Compound	Symmetry	Case	Functional	Remark	Result	experiment
zinc-blende SiC	-	at p = 2 GPa	DFT (PBEsol)	-	lattice constant a 4.343 angstrom; mass density 3.251 g/cm3; mean NN distance 1.881 angstrom; d_min(Si–first shell) 1.881 angstrom; maximum first-shell Si–neighbour separation r_max 1.881 angstrom; volumetric strain -0.881 %	SiC (β, F-43m) at ambient pressure: density = 3.16 g/cm³; SiC (β, cubic, F-43m) at ambient pressure: a = 4.35 Å
Si11 Sn1	#8	neutral vacant Si site (site 11 of 11), supercell of 36 atoms, under silicon-rich conditions	DFT (PBE)	-	formation energy 1.24 eV	-
Fe1 O4 Sr1 Y1	#51	-	r²SCAN+U	-	mass density 5.04 g/cm3; ΔE vs. competing phases 81 meV per atom	-
Cu	#225	-	DFT (PBE)	-	electronic density of states near the Fermi level (within about 0.2 eV) 0.304 states/eV per atom; mean Fermi velocity ⟨v_F⟩ 10.91 10⁵ m/s; ħω_p (directional average) 8.938 eV; direction-averaged resistivity scaling figure of merit (ρ_0λ) 6.761 10⁻¹⁶ Ω m²	plasma energy = 8.8 eV (Drude fit to optical data)
As3 Cu5 La1	#63	-	r2SCAN meta-GGA	-	mass density 7.66 g/cm3; ΔE vs. competing phases 29 meV per atom; cohesive energy (E_coh) 3.97 eV per atom; density of states at the Fermi energy 0.26 per eV per atom	-
monazite-type NdVO4	-	-	r2SCAN meta-GGA	-	rigidity modulus 46.6 GPa; Young's modulus E 123 GPa	-
Ge1 Li1 Ni4 Sn4	#156	-	r2SCAN meta-GGA	-	mass density 7.66 g/cm3; ΔE vs. competing phases 41 meV per atom; cohesive energy (E_coh) 3.91 eV per atom; density of states at the Fermi energy 0.37 per eV per atom	-
Br5 Ge6 H1	#156	-	r2SCAN meta-GGA	or more	m*_e along the heaviest axis 50 m0; highest hole effective mass in any crystal direction 50 m0	-